Task: estimate the r2SCAN meta-GGA result for Li$_{5}$V$_{3}$O$_{8}$ in C2.
Answer: calculated band gap 0.4 eV

Task: estimate the HSE06@PBE result for a two-dimensional (2D) nanosheet of HfSn$_{3}$S$_{8}$ (in-plane ε$_{xx}$ = ε$_{yy}$ = +1%).
Answer: calculated band gap 1.8 eV

Q: What does HSE06 hybrid DFT give for Cs$_{2}$Ca$_{2}$BrCl$_{5}$ in P4/m?
A: The calculated band gap is 6.6 eV.

Q: What does HSE06 hybrid DFT give for RbFe$_{2}$SeS$_{2}$ in Cmcm?
A: The calculated band gap is 2.2 eV.

Task: estimate the r2SCAN+rVV10 result for beta-sodium azide (ε$_{biax}$ = +1.6% in the (0001) plane).
Answer: calculated band gap 4.4 eV

Task: estimate the HSEsol result for rutile germanium dioxide in P4$_{2}$/mnm.
Answer: calculated band gap 3.5 eV
As measured, it has a band gap of 4.68 eV (rutile, 10 K, optical absorption).

Task: estimate the HSE06 hybrid DFT result for Li$_{4}$WO$_{5}$ in I4.
Answer: calculated band gap 4.8 eV
As measured, Li4WO5 (P-1) has a band gap of 4.12 eV (powder, UV-Vis diffuse reflectance).

Task: estimate the HSE06 hybrid DFT result for Li$_{4}$UO$_{5}$ in I4/m.
Answer: calculated band gap 4.0 eV

Task: estimate the AM05 result for Hf$_{2}$CP in R3m.
Answer: calculated band gap 0.0 eV

Task: estimate the r2SCAN+D3(BJ) result for MoReS2Se2 in P-6m2 (+1% biaxial strain in the (0001) plane, other dimensions held).
Answer: calculated band gap 0.0 eV

Q: What does GGA-PBE give for Sc$_{2}$InN$_{3}$ in Immm?
A: The calculated band gap is 1.1 eV.

Task: estimate the HSE06 hybrid DFT result for LiRaAs in P63/mmc.
Answer: calculated band gap 1.3 eV

Task: estimate the r2SCAN+rVV10 result for AcFe$_{2}$P$_{2}$ in I4/mmm.
Answer: calculated band gap 0.0 eV

Q: What does r2SCAN meta-GGA give for YbGa$_{2}$ in Imma?
A: The calculated band gap is 0.0 eV.

Task: estimate the r2SCAN meta-GGA result for W$_{4}$CrGaB$_{2}$ in I4/mcm.
Answer: calculated band gap 0.0 eV

Task: estimate the HSE06 hybrid DFT result for TaSbO$_{3}$ in F$\bar{4}$3m.
Answer: calculated band gap 1.3 eV